Compound	Space group	System	Theory	Remark	Result	measured
Ag2CdGeTe2Se2	C2	Sb on Ge's site	r²SCAN+rVV10 with HSE06 band edges	-	zero-phonon line for hole capture in charge state 0 0.49 eV; Franck–Condon shift for hole capture at charge 0 0.24 eV; mean phonon energy of the q → q + 1 hole-capture transition with q = 0 13 meV; S (Huang–Rhys, lower bound) for h⁺ capture at q = 0 18.6; classical NMP hole-capture barrier (initial charge state 0) 0.07 eV	-
NbAsSe₅	P2₁/m	-	r²SCAN+rVV10	-	average Nb Bader charge 1.65 e; average As Bader charge 0.64 e; average Se Bader charge -0.46 e	-
Sc2TeS2	Immm	-	DFT-HSE06	-	calculated smallest direct gap 2.07 eV; calculated band-gap energy (incl. SOC) 1.43 eV; calculated direct gap Eg,dir with spin-orbit coupling included 2.04 eV	-
2H-SnS₂	-	[11̄00], [112̄0] shear strain component = +1.2%	rev-vdW-DF2	-	calculated band gap 1.10 eV	unstrained SnS2 (P-3m1): band gap = 2.31 eV
Ca₆Se₃Te₂S	C2/m	-	DFT-r2SCAN	-	volume per atom 27.7 Å^3/atom	-
NbRhBi	F4̄3m	-	HISS	-	volume per atom 20.4 Å^3/atom	-
cubic pyrochlore Pb₂Ta₂O₇	-	-	DFT-HSE06	-	calculated band gap 2.56 eV	-
MnGa₂AlS₆	C2/c	at 300 kelvin	DFT-r2SCAN	-	cubic anharmonicity of the forces at classical thermal amplitudes as a percentage of the harmonic term 18; four-phonon share of heat-carrying phonon scattering in per cent 11; 100 × κC/(κP + κC) 7	-
CaMgAg₂Ga₂	P3̄m1	-	DFT-r2SCAN	-	absorption cross section per unit volume of a small sphere in water from 400 to 700 nm 20 μm²/μm³; absorption cross section per unit volume of a small sphere in water from 700 to 1350 nm 3.4 μm²/μm³	-
Y5NiPb3	P63/mcm	-	DFT-r2SCAN	-	single-crystal elastic constant C11 129 GPa; single-crystal elastic constant C12 46.3 GPa; single-crystal elastic constant C13 36.2 GPa; single-crystal elastic constant C33 85.8 GPa; single-crystal elastic constant C44 35.1 GPa	-
Ti₅Te₄	I4/m	-	DFT-r2SCAN	-	volume per atom 23.2 Å^3/atom	volume = 21.65 Å³/atom (diffraction)
Ti₂CGe	R3m	-	SevenNet-0 (machine-learned potential)	-	ΔHf -0.88 eV per atom	-
Sn2GeSTe2	P3m1	-	DFT-PBEsol	-	volume per atom 26.9 Å^3/atom	-
Ag6TeO6	R-3	-	DFT-r2SCAN	-	clamped-ion dielectric permittivity ε(∞) 6.12; ε_ion 8.12; refractive index 2.47; birefringence magnitude 0.040; optical reflectivity at photon energies below Eg 0.180; electronic polarizability αe 28.0 Å³ per formula unit	-
MgZnSn₂As₄	I4̄	-	PET-OMat-S (machine-learned potential)	-	ΔHf -0.24 eV per atom	-
BiVO4	Pbcn	interstitial H	DFT-HSE06	-	(+/0) donor level above the valence band 2.24 eV; (+/0) donor level below the conduction band 1.49 eV	-
Ni(NO₃)₂·4H₂O	P1̄	-	r²SCAN+U+rVV10	-	K/μ 2.31; longitudinal wave speed cL 4.64 km/s; shear sound velocity 2.43 km/s; average acoustic velocity 2.72 km/s; Debye temperature (ΘD) 396 K; theoretical minimum κL 1.3 W m-1 K-1	-
AcPd₃Au₂	P6/mmm	-	DFT-r2SCAN	-	Ac 6d PDOS at EF (states/eV/Ac atom) 0.43; Ac 5f PDOS at EF (states/eV/Ac atom) 0.055; Pd 4d PDOS at EF (states/eV/Pd atom) 0.26; Au 5d PDOS at EF (states/eV/Au atom) 0.063	-
ScNi	Cmcm	-	DFT-r2SCAN	-	bulk modulus B0 101 GPa	-
2H-MoSe₂	-	-	DFT-r2SCAN	-	Fröhlich coupling constant αh 0.032; Frohlich parameter (electron) 0.026	-
LiCa₂Fe₂N₃	C2/c	-	DFT-r2SCAN	-	Fe 3d electron count per atom (filled states) 6.4; iron 3d band centre (filled states only, valence band top at zero) -3.09 eV; N 2p electron count per atom (filled states) 4.5; nitrogen 2p band centre (filled states only, valence band top at zero) -3.63 eV	-
Ta₂TeO₈	C2/m	-	DFT-r2SCAN	-	energy spacing of the two uppermost valence bands 0.03 eV	-
orthorhombic Dy₂TiO₅	-	-	DFT-r2SCAN	4f levels left out	linear pressure coefficient of Eg 10.5 meV/GPa; calculated band gap volume deformation potential -1.58 eV; calculated rate of change of the minimum vertical gap with the natural logarithm of volume -1.45 eV; bulk modulus (K) 151 GPa	-
NdIrGe	Pnma	-	DFT-r2SCAN	-	single-crystal elastic constant C11 173 GPa; single-crystal elastic constant C12 89.6 GPa; single-crystal elastic constant C13 95.3 GPa; single-crystal elastic constant C22 206 GPa; single-crystal elastic constant C23 127 GPa; single-crystal elastic constant C33 180 GPa	-
amorphous ZrO₂ with a crystalline Zr₃TiC₄ overlayer	-	-	DFT-r2SCAN	a learned potential made the glass; this method failed its lab check	effective metal work function 4.325 eV	-
HfNbIr₆	P4/mmm	-	DFT-r2SCAN	-	bulk modulus B0 320 GPa	-
melt-quenched amorphous Al₂₅Si₁₂.₅O₆₂.₅	-	substitutional N impurity at the O site (N_O), arithmetic mean over sites	DFT-HSE06	this method missed its lab check; a learned potential made the glass; HSE06 spreads holes too much in silica; only 2 of 6 sites gave a value	vertical (Franck–Condon) +1 → 0 transition level above the VBM 5.59 eV; E_CBM − ε_vert(+1→0) 0.13 eV	-
LiBePO₄	I4̄	-	DFT-r2SCAN	-	ΔE_hull 23 meV per atom; energy of cohesion 5.55 eV per atom; mass density 2.67 g/cc	-
ScZr₅Al₂	Pbam	-	DFT-r2SCAN	-	single-crystal elastic constant C44 66.6 GPa; single-crystal elastic constant C55 67.4 GPa; single-crystal elastic constant C66 34.8 GPa	-
ScGaTeO₆	P3̄1c	-	DFT-r2SCAN	-	K/μ 1.89; longitudinal wave speed cL 7.37 km/s; shear sound velocity 4.11 km/s; average acoustic velocity 4.57 km/s; Debye temperature (ΘD) 609 K; theoretical minimum κL 1.7 W m-1 K-1	-
CrMn2CoN	P4/mmm	-	DFT-r2SCAN	-	D(EF) 0.50 per eV per atom	-
Ag₄ZnGa₂	Immm	-	DFT-r2SCAN	-	average Ag Bader charge -0.14 e; average Zn Bader charge 0.26 e; average Ga Bader charge 0.14 e	-